DFT results

Task: estimate the GGA-PBEsol result for HoSb₂O₄I (P4/mmm).
Answer: formation enthalpy -2.02 eV per atom

Q: What does r2SCAN+D3(BJ) give for In₃B₅N₅P₃ (P3m1)?
A: The formation enthalpy is 0.27 eV per atom.

Q: What does GGA-PBEsol give for Au2Al2Se3Te (C2)?
A: The formation enthalpy is -0.39 eV per atom.

Task: estimate the r²SCAN result for Cs3YBi2 (Ibam).
Answer: formation enthalpy -0.73 eV per atom

Q: What does SCAN+rVV10 give for Co5PtAl6 (Cmmm) (remark: doubtful: it includes the strain energy of another functional's geometry)?
A: The formation enthalpy is -0.79 eV per atom.

Task: estimate the r²SCAN result for Al₃MnGe (P-1).
Answer: formation enthalpy -0.04 eV per atom

Q: What does r²SCAN give for Ti₅Ga₂O₃ (P3m1)?
A: The formation enthalpy is -1.65 eV per atom.

Q: What does r²SCAN give for AgSr₅Ba (P2₁/m)?
A: The formation enthalpy is -0.03 eV per atom.

Q: What does AM05 give for Al₃Pd₂Ag₂ (Imm2) (remark: doubtful: it includes the strain energy of another functional's geometry)?
A: The formation enthalpy is -0.44 eV per atom.

Experiment gives PdZr (Cm) a formation enthalpy of -122.6 kJ/mol, or -0.6353 eV/atom (high-temperature mixing calorimetry at 1400 K).
Task: estimate the r2SCAN-L result for B33 PdZr.
Answer: formation enthalpy -0.62 eV per atom

Q: What does r²SCAN give for SnGaPtCa (Amm2)?
A: The formation enthalpy is -0.81 eV per atom.

Task: estimate the r²SCAN result for BiSbO3 (Imma).
Answer: formation enthalpy -1.34 eV per atom

Task: estimate the r²SCAN result for Ti3NbAl2C2 (P3m1).
Answer: formation enthalpy -0.76 eV per atom

Task: estimate the r²SCAN result for AlAuNiZr (P6₃mc).
Answer: formation enthalpy -0.64 eV per atom

Q: What does GGA-PBEsol give for Al₇AuLa₂ (P-4m2)?
A: The formation enthalpy is -0.47 eV per atom.

Q: What does r2SCAN+rVV10 give for Sr2P (Cmce)?
A: The formation enthalpy is -1.00 eV per atom.

Task: estimate the r2SCAN+U result for rhodium orthovanadate (RhVO₄) (P2₁) (no spin).
Answer: formation enthalpy -1.73 eV per atom

Q: What does HSE give for AuPbBi (P3m1) (remark: doubtful: it includes the strain energy of another functional's geometry)?
A: The formation enthalpy is -0.01 eV per atom.

Task: estimate the r2SCAN+rVV10 result for Ag₃NO₃S (R3c).
Answer: formation enthalpy -0.48 eV per atom

Q: What does r²SCAN give for Au₃Pd₂Sr₃ (Cmcm)?
A: The formation enthalpy is -0.73 eV per atom.

Q: What does r²SCAN give for PdPb₂LiO₆ (P2₁/c)?
A: The formation enthalpy is -1.04 eV per atom.

Q: What does MACE-MPA-0 (machine-learned potential) give for AlCu₄Hf (F-43m)?
A: The formation enthalpy is -0.18 eV per atom.

Task: estimate the r²SCAN result for Sn₂GaIn₄ (R-3m).
Answer: formation enthalpy 0.07 eV per atom

Q: What does PET-MAD-S 1.6 (machine-learned potential) give for Zn₆SSeTe₄ (P3m1)?
A: The formation enthalpy is -0.66 eV per atom.

Task: estimate the r²SCAN result for Pb₂Rb₂Ge₂O₇ (P-3m1).
Answer: formation enthalpy -1.76 eV per atom

Task: estimate the r2SCAN+U result for IrTiF₅ (P-3m1).
Answer: formation enthalpy -2.69 eV per atom

Q: What does GGA-PBEsol give for AlCo₂Fe₂ (R-3m)?
A: The formation enthalpy is -0.24 eV per atom.

Task: estimate the r2SCAN+rVV10 result for SOF₉As (Pnma).
Answer: formation enthalpy -2.02 eV per atom

Task: estimate the r²SCAN result for Zn(H₂PO₂)₂·H₂O (P2₁/c).
Answer: formation enthalpy -1.18 eV per atom

Q: What does r²SCAN give for CsAgTc2O8 (C2/m)?
A: The formation enthalpy is -1.52 eV per atom.

Task: estimate the r2SCAN+rVV10 result for ZnCuRbS₂ (I-4m2).
Answer: formation enthalpy -0.92 eV per atom

Q: What does r²SCAN give for Au₃Mn₂Si (P2₁/m)?
A: The formation enthalpy is -0.19 eV per atom.